{"compound": "C2NiPu", "space_group": "Amm2", "method": "r²SCAN", "average net Bader charge per Pu atom [e]": 1.57, "average net Bader charge per Ni atom [e]": 0.20, "average net Bader charge per C atom [e]": -0.89}
{"compound": "AlAuTe2", "space_group": "Ibam", "system": "F_{Te}", "method": "HSE06", "E(+/-) - E_VBM [eV]": 1.02, "E_CBM - E(+/-) [eV]": 0.38}
{"compound": "C3Ca2Sc", "space_group": "Immm", "method": "optB86b-vdW", "formation energy per atom [eV atom⁻¹]": 0.11}
{"compound": "CaAg2Si2", "space_group": "I4/mmm", "system": "+2.4% biaxial strain in the (100) plane, other dimensions held", "method": "HSE06", "mean density of states in a window of roughly ±0.2 eV centred on EF [states/eV per atom]": 0.255, "elastic strain energy [meV/atom]": 12.95, "half-trace of the in-plane stress tensor (compression negative) [GPa]": 4.155}
{"compound": "Ba4O10Ru3", "space_group": "Cmce", "method": "B3LYP", "elastic constant C33 [GPa]": 138, "elastic constant C44 [GPa]": 50.4, "elastic constant C66 [GPa]": 40.0}
{"compound": "BiHf2Ni2", "space_group": "P4/mbm", "method": "r²SCAN", "N(EF) [per eV per atom]": 0.34}
{"compound": "InNiO6Sr3", "space_group": "P21/c", "method": "r2SCAN+U", "Vzz at the In nucleus [×10²¹ V/m²]": -11.4, "quadrupole asymmetry parameter for indium": 0.30, "absolute value of the nuclear quadrupole coupling constant of indium [MHz]": 212, "highest-frequency In NQR line [MHz]": 35.1}
{"compound": "C20H12F2N4O4", "space_group": "Cc", "method": "r2SCAN+D3(BJ)", "remark": "doubtful: the cells may differ in a second way, such as a distortion that only some of them made, so their differences needn't come from the stated change", "average electron effective mass [mₑ]": 5.21}
{"compound": "AlBa2Sn4Zn3", "space_group": "P-4m2", "method": "r²SCAN", "imaginary part of the interband dielectric function at 3 eV": 17, "imaginary part of the interband dielectric function at 5 eV": 5.3}
{"compound": "potassium chlorate(V) phase II", "method": "DD-RSH-CAM", "offset of the lowest direct gap above the band gap calculated with DD-RSH-CAM [eV]": 0.00}
{"compound": "Al2Mg3Y2", "space_group": "Cmmm", "method": "r²SCAN", "bandwidth of hyperbolic dispersion [eV]": 0.00, "mean interband ε″ (800–2500 nm)": 48}
{"compound": "CNNbSc", "space_group": "P-6m2", "method": "TPSS", "mean density of states in a window of roughly ±0.2 eV centred on EF [states/eV per atom]": 0.372}
{"compound": "YSe(100)/Zn2SiO4(11-20) stack", "method": "r2SCAN+rVV10", "remark": "this method failed a lab check: work of separation", "interfacial work of separation [J/m2]": 1.58}
{"compound": "SrAgAl2Si", "space_group": "Imm2", "system": "(100) surface, 8.4 Å film", "method": "HSE06", "theoretical energy gap [eV]": 0.00}
{"compound": "CuAg3Br4", "space_group": "P-43m", "method": "GFN1-xTB (tight binding)", "average electron effective mass [mₑ]": 0.60}
{"compound": "In2Ga2Se3Te", "space_group": "Cm", "system": "+1% biaxial strain in the (100) plane", "method": "r2SCAN+D3(BJ)", "length of lattice vector a [Å]": 16.66, "lattice constant b [Å]": 4.017, "unit-cell edge length c [Å]": 6.971, "crystallographic density Dx [g/cc]": 5.278, "average nearest-neighbor distance ⟨dNN⟩ [Å]": 2.547, "minimum first-shell coordination distance d_min of Ga [Å]": 2.464}
{"compound": "CN4Si2", "space_group": "Aea2", "system": "B_{Si}", "method": "r2SCAN with HSE06 band edges", "remark": "further charges may be stable", "zero-phonon line energy E_ZPL for capture of an electron by the defect with charge 0 [eV]": 4.00, "average phonon energy ⟨ħω⟩ for electron trapping at a defect of charge 0 [meV]": 102}
{"compound": "RaAmO3", "space_group": "R-3c", "method": "r²SCAN", "effective mass of holes in the a–b plane [mₑ]": 4.1, "hole effective mass along the c axis [mₑ]": 3.3}
{"compound": "BiScSe3", "space_group": "R3m", "method": "r2SCAN+rVV10", "energy above hull (E_hull) [meV/atom]": 42, "cohesive energy per atom [eV atom⁻¹]": 4.14, "crystallographic density Dx [g/cc]": 6.17, "E_form (SOC) [eV atom⁻¹]": -1.115}
{"compound": "ordered Zr3In0.25Al0.75", "space_group": "P4/mmm", "method": "r²SCAN", "imaginary part of the interband dielectric function at 3 eV": 15, "imaginary part of the interband dielectric function at 5 eV": 5.4}
{"compound": "barium digermanate (BaGe2O5)", "space_group": "Cmce", "system": "hole-type charge carriers", "method": "r2SCAN + SOC", "maximum power factor divided by relaxation time at 300 K [×10¹⁰ W/(m K² s)]": 11, "maximum power factor divided by relaxation time at 600 K [×10¹⁰ W/(m K² s)]": 17, "maximum power factor divided by relaxation time at 900 K [×10¹⁰ W/(m K² s)]": 24}
{"compound": "TiI2Cl", "space_group": "Cmcm", "method": "HSE06", "max abs(m) in Ti atomic spheres [Bohr magnetons]": 0.77}
{"compound": "rutile magnesium difluoride", "space_group": "P42/mnm", "system": "biaxially strained by +1% in the (110) plane", "method": "GW (G0W0@PBEsol)", "theoretical min. direct gap [eV]": 11.28, "experiment": "unstrained MgF2 (P42/mnm): band gap 12.4 eV (reflectance)"}
{"compound": "FrOTl", "space_group": "C2/m", "method": "HSE06", "theoretical lowest direct bandgap [eV]": 2.29, "theoretical band gap including spin-orbit coupling [eV]": 1.90, "theoretical minimum direct band gap with spin-orbit coupling [eV]": 2.25}